First-principles data

Q: What does DFT (r2SCAN) give for cobalt gold selenide (Co4AuSe8) (space group F-43m)?
A: The absorptive part of the interband relative permittivity at 3 eV is 9.8 and the absorptive part of the interband relative permittivity at 5 eV is 4.8.

Task: estimate the DFT (r2SCAN) result for Pd5AuP2 (space group Immm).
Answer: phosphorus electric field gradient (V_zz) 4.01 ×10²¹ V/m² and EFG asymmetry (P) 0.90

Task: estimate the Boltzmann equation in r2SCAN result for Be2BPN4 (space group I-4) (temperature: 300).
Answer: directionally averaged lattice contribution to the thermal conductivity at 300 K (DFT, r2SCAN) 258.9 W/(m·K), worst-direction phonon thermal conductivity k_ph at 300 K (Boltzmann transport, r2SCAN) 248.83 W/(m·K), max/min LTC anisotropy at 300 K (DFT-r2SCAN + BTE) 1.12, r2SCAN Boltzmann-equation mean phonon linewidth relative to frequency at 300 K 0.10 % and coherence fraction κ_C/(κ_P + κ_C) at 300 K from r2SCAN BTE calculations 0.04 %

Task: estimate the r2SCAN+rVV10 with HSE06 band edges result for interstitial H in Bi3O2S3 (space group I4/mmm) (in the growth that favours it most).
Answer: defect formation enthalpy with the Fermi energy at midgap 0.81 eV

Q: What does r2SCAN+rVV10 give for UO2(C2O4)·3H2O (space group P21/c)?
A: The B/G ratio is 2.13, the speed of sound (longitudinal) is 2.68 km/s, the v_t is 1.44 km/s, the average acoustic velocity is 1.61 km/s, the Debye temperature is 211 K and the κ_min is 0.60 W/(m·K).

Q: What does r2SCAN+rVV10 give for 211 MAX phase Ti2AlC?
A: The bulk modulus B is 149 GPa.
When it is measured, the bulk modulus is 144 GPa (polycrystal, ultrasonic speeds of sound).

Task: estimate the r2SCAN + SOC result for scandium osmium chloride (Sc4OsCl4) (space group C2/c) (remark: The undoped crystal's own electrons and holes change the coefficient by 10 μV/K or more up to 10¹⁸ per cm³ at 600 K and up to 10²⁰ at 900 K, and the second set's often at heavier doping and lower temperature too. Those values hang on the gap, and on giving electrons and holes the same relaxation time. r2SCAN usually makes a gap too narrow. HSE06 gives these bands a gap of 1.30 eV).
Answer: intrinsic conductivity per unit relaxation time (σ/τ) along the best-conducting principal axis at T = 600 K 0.020 ×10¹⁸ per Ω m s, intrinsic conductivity per unit relaxation time (σ/τ) along the best-conducting principal axis at T = 900 K 0.33 ×10¹⁸ per Ω m s, undoped conductivity-to-relaxation-time ratio in the second most conductive principal direction at 600 K 0.0029 ×10¹⁸ per Ω m s, undoped conductivity-to-relaxation-time ratio in the second most conductive principal direction at 900 K 0.039 ×10¹⁸ per Ω m s and undoped σ/τ along the least conducting axis at 600 K 0.0026 ×10¹⁸ per Ω m s

Task: estimate the DFT (r2SCAN) result for antisite carbon on the silicon sublattice neighboring vanadium substituting for silicon in 4H-SiC.
Answer: (+/0) thermodynamic transition level above the valence band edge 0.83 eV and (0/−) thermodynamic transition level above the valence band edge 1.83 eV